1. CdMgSi2As4 in I-4: HSE06 with spin-orbit coupling difference between the direct and fundamental band gaps (HSE06+SOC) 0.00 eV, HSE06 energy gap without minus with spin-orbit interaction 0.06 eV
2. monazite CrLaO4: r2SCAN+U (remark: the magnetic order is undecided) site magnetic moment (max.) 0.77 μ_B, magnetisation μ0M 0.14 T, ferromagnetic stabilization energy relative to the lowest competing magnetic order 2 meV per magnetic atom
3. RbGeH3 in P2_1/m: r2SCAN meta-GGA cell volume per atom 18.9 A^3/atom
4. copper zinc titanium sulfide (Cu2ZnTiS4) in P-42m: r2SCAN meta-GGA enthalpy of formation -0.91 eV atom⁻¹
5. NaN3 in R-3m, +1.6% biaxial strain in the (0001) plane, other dimensions held: r2SCAN+rVV10 strain energy Es 1.139 meV/atom, mean biaxial stress (tension positive) 0.869 GPa
6. Ti2MoIr in Fm-3m: DFT (PBEsol) ωln 22.8 meV, clean-limit London penetration depth 41 nm, coherence length ξ of the defect-free superconductor 215 nm, relative width of the superconducting gap distribution on the Fermi surface 58 %, λ × mean-squared phonon energy 326 meV²
7. MnF3 in P312: r2SCAN+U cell volume per atom 14.9 A^3/atom [experiment: MnF3 (C2/c): volume 12.55 Å³/atom (diffraction)]
8. sodium chloride (NaCl), under 8 GPa pressure: HSE06@PBE computed energy gap 7.44 eV [experiment: NaCl (Fm-3m) at ambient pressure: band gap 8.72 eV (from Wannier series limit, n=1 and 2 lines, optical exciton series)]
9. K3OCl in Pm-3m, compare: mixture: BEEF-vdW against the same mixture BEEF-vdW decomposition energy ΔEd (compound minus competing-phase mixture) 18 meV/atom
10. cesium thallium silver fluoride (Cs2TlAgF6) in Fm-3m: r2SCAN meta-GGA density 5.98 g cm⁻³, cohesive energy (E_coh) 3.48 eV atom⁻¹
11. lanthanum aluminum fluoride (LaAlF6) in R-3, (11-20) slab: DD-RSH-CAM, with the vacuum from r2SCAN+rVV10 surface IP (DD-RSH-CAM) 13.50 eV, E_vac − E_CBM (DD-RSH-CAM) 0.22 eV
12. Rb2Tl2Se5 in C2/c: r2SCAN+rVV10 magnetization M 0.00 μ_B/atom